Uranium
Electron affinity: 0.31 eV